DFT results

r²SCAN predicts that MgCdZnO3 (P3m1) has a computed minimum direct energy gap of 1.668 eV.
HSE06@PBE predicts that γ-GaSe (R3m) (+1.5% biaxial strain in the (0001) plane) (remark: doubtful: the step to a band edge, which was taken from another method's bands, may not hold here) has a computed minimum direct energy gap of 0.919 eV. When unstrained GaSe (R3m) is measured, the band gap is 2.0 eV.
r²SCAN predicts that Ruddlesden-Popper Sr2TiO4 (I4/mmm) has a computed minimum direct energy gap of 2.612 eV.
HSEsol predicts that CuBiSe$_{2}$ (R$\bar{3}$m) has a computed minimum direct energy gap of 0.966 eV.
GW (G₀W₀@LDA) gives InP (at 6 GPa) a computed minimum direct energy gap of 1.710 eV. Experimentally, InP (zincblende, F-43m) at ambient pressure has a band gap of 1.42 eV.
HSE06@PBE gives cubic GaN a computed minimum direct energy gap of 2.737 eV. In experiments on it, the band gap is 3.3 eV (zincblende, low temperature).
HSE06 predicts that NbBr$_{5}$ (I4/m) has a computed minimum direct energy gap of 1.964 eV.
GW (G₀W₀@PBE) gives rock-salt CaTe (Fm-3m) (at 2 GPa) a computed minimum direct energy gap of 3.854 eV.
HSE03 predicts that SnGe$_{4}$Si$_{7}$ (Cm) has a computed minimum direct energy gap of 0.424 eV.
r²SCAN predicts that BaFCl (P4/nmm) (constrained to the SrFCl lattice) has a computed minimum direct energy gap of 5.449 eV.
GW (G₀W₀@PBE) gives rock-salt SrS (Fm$\bar{3}$m) (at 1 GPa) a computed minimum direct energy gap of 4.513 eV. Experimentally, SrS (NaCl type, Fm-3m) at ambient pressure has a smallest direct gap of 4.83 eV (single crystal, 2 K, direct gap at X point).
HSE06 predicts that RbCaSb (P4/nmm) has a computed minimum direct energy gap of 2.404 eV.
GW (G₀W₀@PBE) gives Li$_{3}$As (P6$_{3}$/mmc) (constrained to the Li$_{3}$P lattice) a computed minimum direct energy gap of 2.855 eV.
HSE06 gives ordered Mg$_{0.5}$Zn$_{0.5}$O (P4/mmm) (ε$_{biax}$ = +0.8% in the (110) plane) a computed minimum direct energy gap of 4.544 eV. Experimentally, Mg0.5Zn0.5O (alloy, P63mc) has a band gap of 4.5 eV (film).
PBE predicts that BaBiO$_{2}$Br (I4mm) (under uniaxial strain of +1% in the [110] direction) has a computed minimum direct energy gap of 2.295 eV.
PBE0@PBE predicts that ordered Ga$_{0.4}$Al$_{0.6}$P$_{0.6}$As$_{0.4}$ (Cm) ((100)-plane biaxial strain: -4.5%, cell clamped out of plane) has a computed minimum direct energy gap of 2.914 eV.
GW (G₀W₀@PBE) gives alpha-CsCl (at 6 GPa) a computed minimum direct energy gap of 7.265 eV. In the lab, CsCl (Pm-3m) at ambient pressure shows a band gap of 8.2 eV.
HSE06@PBE gives In2Ga3AlN6 (Cm) a computed minimum direct energy gap of 2.044 eV.
GW (G₀W₀@PBE) predicts that LiNbO$_{2}$ (P6$_{3}$/mmc) ((0001)-plane biaxial strain: +1.5%, cell clamped out of plane) has a computed minimum direct energy gap of 2.333 eV.
HSE06@PBE gives NaTaN2 (R-3m) a computed minimum direct energy gap of 3.150 eV.
HSE06@PBE gives C (Fd$\bar{3}$m) (ε$_{biax}$ = -2% in the (001) plane) a computed minimum direct energy gap of 6.808 eV. In experiments on unstrained C (diamond, Fd-3m), the smallest direct gap is 7.5 eV (approximate).
HSE06@PBE predicts that double perovskite Ba2YBiO6 (Fm-3m) has a computed minimum direct energy gap of 3.556 eV.
HSE06@PBE gives In2Sn2O7 (C2/m) (at 6 GPa) a computed minimum direct energy gap of 3.041 eV.
r²SCANh gives cubic Ag$_{2}$O (Pn$\bar{3}$m) (at 6 GPa) a computed minimum direct energy gap of 1.079 eV. Measurements on Ag2O (Pn-3m) at ambient pressure find a band gap of 1.2 eV (300 K).